Calculated properties

compound  symmetry  system  functional  remark  result  expt.
Ag$_2$HgGeSe$_2$S$_2$  Fmm2  -  r2SCAN+rVV10  -  ⟨q$_{Bader}$⟩(Ag) 0.39 e; ⟨q$_{Bader}$⟩(Hg) 0.52 e; ⟨q$_{Bader}$⟩(Ge) 1.22 e; ⟨q$_{Bader}$⟩(Se) -0.54 e; ⟨q$_{Bader}$⟩(S) -0.72 e  -
tetragonal Nb$_5$Ge$_3$  -  +1% biaxial strain in the (100) plane  r2SCAN+D3(BJ)-ATM  -  N(E) within ~0.4 eV of E$_F$ 0.422 states/eV per atom  -
ordered Mg$_{0.75}$Zn$_{0.25}$S  P$\bar{4}$3m  -  r2SCAN  -  bulk-to-shear modulus ratio 2.72; v$_l$ 6.14 km s⁻¹; transverse speed of sound 3.05 km s⁻¹; mean acoustic wave velocity 3.42 km s⁻¹; Θ$_D$ 364 K; κ$_{min}$ 0.87 W/m·K  -
cubic germanium monoselenide  -  -  r2SCAN  -  mean atomic volume 22.2 A^3/atom  GeSe (Pnma): volume 22.57 Å³/atom (diffraction)
Ca5Sb3  P63/mcm  -  r2SCAN+rVV10  -  ⟨q$_{Bader}$⟩(Ca) 1.33 e; ⟨q$_{Bader}$⟩(Sb) -2.14 e  -
GaAg$_3$  Pm$\bar{3}$m  -  rVV10  -  heat of formation 0.01 eV atom⁻¹  -
Sr$_2$Pd$_2$Bi  Immm  -  r2SCAN+rVV10  metallic, and in good metals electrons carry most of the heat  bulk-to-shear modulus ratio 2.79; v$_l$ 3.39 km s⁻¹; transverse speed of sound 1.67 km s⁻¹; mean acoustic wave velocity 1.88 km s⁻¹; Θ$_D$ 189 K; κ$_{min}$ 0.43 W/m·K  -
FeB-type HfSi  Pnma  -  r2SCAN  -  orientation-averaged linear expansion coefficient α(300 K) 7.4 10⁻⁶/K; mean coefficient of linear thermal expansion from 300 to 1000 K 8.1 10⁻⁶/K; mean linear CTE at 300 K (full QHA) 7.7 10⁻⁶/K; thermodynamic Gruneisen parameter (300 K) 1.61; thermal pressure coefficient γ$_V$ at 300 K 3.5 MPa/K; zero-point lattice expansion ΔV/V 0.42 % of volume  -
RbNaIn2Br4  P2/m  -  r2SCAN+rVV10  -  hole effective mass m$_h$* at 5° from [001] 1.2 m₀; effective mass of holes in the b direction 3.0 m₀; effective hole mass along a direction tilted 5° from the normal to the b–c plane 4.4 m₀  -
MgRu$_2$O$_6$  P4$_2$/mnm  (101) surface plane, O-terminated, with RuO beneath, from the bulk band edges  r2SCAN  -  surface ionization potential (IP) 6.71 eV  -
Ni$_2$Pt$_4$Cu$_3$  C2/m  -  r2SCAN  -  shear modulus G 72.9 GPa; Young's modulus 196 GPa; Poisson ratio 0.35; theoretical density 15.3 g/cm^3; bulk modulus of elasticity 211 GPa; Ranganathan–Ostoja-Starzewski anisotropy index 1.0  -
BaSrGaGeN  P21/m  -  HSE06 + spin-orbit coupling  -  zero-doping Seebeck coefficient at 300 K in the third most conductive principal direction -344 μV/K; zero-doping Seebeck coefficient at 600 K in the third most conductive principal direction -275 μV/K; zero-doping Seebeck coefficient at 900 K in the third most conductive principal direction -252 μV/K  -